DFT results

crystal, space group, case, functional, remark, result, expt.
triclinic Rb2In2Te6O16, P-1, on the r2SCAN structure, mBJ, -, computed band gap 4.01 eV, -
tetragonal GaPdAu2, P4/mmm, -, r2SCAN meta-GGA, -, states at Fermi level with spin-orbit coupling 0.52 per eV per atom, -
Ca4MgSi2N6, Fddd, "C on N's site, site 16f at 0.12 0.49 0.12, in the growth that favours it most", r2SCAN with HSE06 band edges, further charges may be stable, formation energy with Fermi level in mid gap 0.72 eV, -
triclinic C10H9BrO2, P-1, -, HSE06 hybrid DFT, -, computed band gap 2.81 eV, -
tetragonal FeMoTa6, I4/mmm, -, r2SCAN meta-GGA, -, "electrons per atom (filled shells, Ta 5d) 4.0; band centre from the Fermi level (filled shells, Ta 5d) -2.02 eV; electrons per atom (filled shells, Mo 4d) 5.5; band centre from the Fermi level (filled shells, Mo 4d) -2.12 eV; electrons per atom (filled shells, Fe 3d) 6.8; band centre from the Fermi level (filled shells, Fe 3d) -1.88 eV", -
Sc2MoMn, P4mm, -, r2SCAN meta-GGA, -, field gradient Vzz (Mo) 7.45 ×10²¹ V/m²; field gradient's asymmetry (Mo) 0.00; quadrupole coupling size (Mo) 3.96 MHz; highest NQR line (Mo) 1.19 MHz; field gradient Vzz (Mn) -0.98 ×10²¹ V/m²; field gradient's asymmetry (Mn) 0.00, -
Ta2V3P2, C2/m, -, r2SCAN meta-GGA, -, states at the Fermi level per eV per atom of its element (Ta 5d) 0.60; states at the Fermi level per eV per atom of its element (V 3d) 1.17; states at the Fermi level per eV per atom of its element (P 3p) 0.067, -
alpha-dysprosium, -, -, r2SCAN meta-GGA, -, volume 32.3 Å³ per atom, "volume 31.53 Å³/atom (49 K, diffraction)"
YOF (0001)/ZrN (100), -, -, r2SCAN+rVV10, this method missed its lab check, static permittivity of the film along the normal 11.3, -
La3MnGa3Ge2, P-62m, -, r2SCAN meta-GGA, -, net magnetic moment 0.00 μB per atom, -
Ba2Pd6AuP, C2/m, -, HSE06 hybrid DFT, -, computed band gap with spin-orbit coupling 0.00 eV, -
cubic RhTiAs, F-43m, hole-type charge carriers, HSE06 + spin-orbit coupling, -, highest power factor over relaxation time (300 K) 16 ×10¹⁰ W/(m K² s); highest power factor over relaxation time (600 K) 47 ×10¹⁰ W/(m K² s); highest power factor over relaxation time (900 K) 86 ×10¹⁰ W/(m K² s), -
AuScTe2, I-42d, -, HSEsol, -, computed smallest direct gap 2.001 eV, -
trigonal Ta2ScMgN4, P-3m1, -, r2SCAN meta-GGA, -, density 9.58 g/cm³; energy above competing phases 30 meV/atom; states at Fermi level 0.29 per eV per atom, -
SrPtIn4, Cmcm, -, r2SCAN meta-GGA, -, shear modulus 30.3 GPa; Young's modulus 77.9 GPa; Poisson ratio 0.29; density 8.34 g/cm³; hydrostatic bulk modulus 60.8 GPa; universal anisotropy index 0.62, -
orthorhombic Pd6MgCa5, Immm, -, r2SCAN meta-GGA, -, interband ε2 (3 eV) 5.1; interband ε2 (5 eV) 4.0, -